First-principles data

Calculations on TaRuS4 [Amm2] with r²SCAN+rVV10 yield a reflectance (450 nm) of 33 %, a reflectance (550 nm) of 40 %, a reflectance (633 nm) of 38 % and a reflectance (650 nm) of 36 %.
With PBEsol, we obtain for a (100)-oriented film of Al2Ir2La (with a thickness of about 8 Å, orientation given in the ordered crystal's own axes) a work function of 4.05 eV.
With r²SCAN+rVV10, we obtain for trigonal OSeV [No. 156] an interband ε2 (0.5 eV) of 36, an interband ε2 (0.75 eV) of 30, an interband ε2 (1 eV) of 13, an interband ε2 (1.25 eV) of 20, an interband ε2 (1.5 eV) of 9.7 and an interband ε2 (2 eV) of 7.6.
With r²SCAN+U, we obtain for triclinic Ni9O10 (2-21) [No. 2] (terminated by O over Ni9O8, from the bulk band edges) a surface electron affinity of 4.73 eV.
With r²SCAN+rVV10, we obtain for amorphous Sn27.3Ga7.3O65.5 (remark: a learned potential made the glass; this method failed its lab check; its conductivities tend to be low) a Allen-Feldman thermal conductivity at 300 K of 0.853 W/(m K) and a thermal diffusivity at 300 K of 0.340 mm²/s.
With r2SCAN, we obtain for tetragonal Ga5SnTi4 [No. 83] a mean interband ε2 from 800 to 2500 nm of 36.
Calculations on CsFeIO6 [P312] with r2SCAN yield an energy above hull of 39 meV/atom, a cohesive energy of 3.63 eV/atom, a density of 4.51 g/cm³ and a formation energy with spin-orbit coupling of -0.996 eV/atom.
With r2SCAN, we obtain for orthorhombic Ru4Ta3Zn [No. 47] an interband ε2 (0.5 eV) of 42, an interband ε2 (0.75 eV) of 28, an interband ε2 (1 eV) of 24, an interband ε2 (1.25 eV) of 22, an interband ε2 (1.5 eV) of 22 and an interband ε2 (2 eV) of 27.
With HSE06, we obtain for orthorhombic BiCrO4 [No. 63] an electronic permittivity of 4.83, a refractive index of 2.20, a birefringence of 0.214, a reflectance below the gap of 0.140 and an electronic polarisability of 12.1 Å³ per formula unit.
With r²SCAN+rVV10 with HSE06 band edges, we obtain for tetragonal AgGaS2(101) on tetragonal InGaAs2(100) [zincblende (110)], fit 2 a valence offset (film less substrate) of -0.961 eV and a conduction offset (film less substrate) of 0.751 eV.
Calculations on hexagonal Be17Ti2 [No. 194] with r2SCAN yield a reflectance (450 nm) of 49 %, a reflectance (550 nm) of 49 %, a reflectance (633 nm) of 54 % and a reflectance (650 nm) of 54 %.
Calculations on tetragonal Al8Fe4Zr [No. 139] with r2SCAN yield a volume of 14.1 Å³/atom.
Calculations on tetragonal InTi3Zn2 [No. 123] with PET-OMAD-S (machine-learned potential) (remark: without LO-TO splitting) yield a highest zone-center phonon frequency of 251 cm-1.
With r²SCAN with HSE06 band edges, we obtain for the C(N) defect in triclinic Mg4N4Ti [No. 2] (2i position, fractional coordinates 0.49, 0.81, 0.89) a zero phonon line (electron capture at charge 0) of 1.42 eV, a relaxation energy (electron capture at charge 0) of 0.53 eV, a mean phonon energy (electron capture at charge 0) of 70 meV and a lower bound on the Huang Rhys factor (electron capture at charge 0) of 7.7.
Calculations on NTi2Zn MAX phase (+2% (0001) biaxial strain, out-of-plane dimension fixed) with vdW-DF-cx yield a computed band gap of 0.00 eV.
Calculations on Ba3Ti2O7 [Imm2] with HSE06+BSE yield a binding energy of the lowest direct exciton of 0.479 eV, an energy of the lowest bright exciton of 3.268 eV and a refractive index at 589 nm with excitons of 2.323.
With r²SCAN+rVV10, we obtain for monoclinic LiPaRbS3 [No. 11] a sizes of spin moments (with spin-orbit coupling, Pa) of 0.81 μB.
Calculations on tetragonal As3InLa2Pd4 [No. 115] with r2SCAN yield a band centre from the Fermi level (filled shells, As 4p) of -3.66 eV.
Calculations on the (010) surface of Ca2AlF7 [Pnma] with r2SCAN yield a surface energy of 0.44 J/m2.
Calculations on tetragonal Cr4Mo5V [No. 123] with r2SCAN yield a magnetisation of 0.086 T and a spin polarisation at Fermi level of 4 %.
With r²SCAN+D3(BJ), we obtain for monoclinic C2H2N6O4 [No. 14] (at 6 GPa) (remark: doubtful) a mean electron effective mass of 4.64 m_e.
Calculations on Ti4Co7Si6 [Im-3m] with r2SCAN yield an elastic constant (C11) of 356 GPa, an elastic constant (C12) of 132 GPa and an elastic constant (C44) of 146 GPa.
With r2SCAN, we obtain for Zr3CP [Cmcm] a reflectance (450 nm) of 44 %, a reflectance (550 nm) of 48 %, a reflectance (633 nm) of 51 % and a reflectance (650 nm) of 51 %.
With r²SCAN+U, we obtain for triclinic CrFe2Mn3O24P6 [No. 1] a magnetisation of 0.36 T.
Calculations on MAX-phase CGaMo2 (uniaxial strain ∥ [1-100]: +2%) with PET-OMat-S (machine-learned potential) (remark: without LO-TO splitting) yield a highest zone-center phonon frequency of 586 cm-1.
With r2SCAN, we obtain for orthorhombic GaNi5Y12 [No. 71] an elastic constant (C44) of 23.7 GPa, an elastic constant (C55) of 26.6 GPa and an elastic constant (C66) of 18.8 GPa.
Calculations on SrCaIr2Fe2Ge4 [C222] with r²SCAN+rVV10 yield a net magnetic moment of 0.54 μB/atom.
Calculations on rhombohedral GeSbTe3 [No. 160] (under biaxial strain of +4.5% in the (0001) plane) with LDA yield a density of states within about 0.2 eV of the Fermi level of 0.729 states/eV per atom.
Calculations on alpha-Br3CsPb with PET-OMAD-S (machine-learned potential) yield a volume of 40.5 Å³/atom. When it is measured, the volume is 40.45 Å³/atom (diffraction).
Calculations on triclinic BaCr2O12Se4 [No. 2] with r²SCAN+U yield an elastic constant (C24) of 15.7 GPa, an elastic constant (C25) of -2.9 GPa, an elastic constant (C26) of -1.2 GPa, an elastic constant (C34) of 12.8 GPa, an elastic constant (C35) of 9.1 GPa and an elastic constant (C36) of 11.0 GPa.
With r²SCAN+rVV10, we obtain for orthorhombic Bi2In2La [No. 63] an absorption of a small sphere in water (400 to 700 nm) of 12 μm²/μm³ and an absorption of a small sphere in water (700 to 1350 nm) of 2.9 μm²/μm³.
Calculations on monoclinic CaGeIrO5 [No. 15] with r2SCAN yield a nearest neighbours (Ge–O) of 1.75 Å, a nearest neighbours (Ir–O) of 1.91 Å and a nearest neighbours (Ca–O) of 2.30 Å.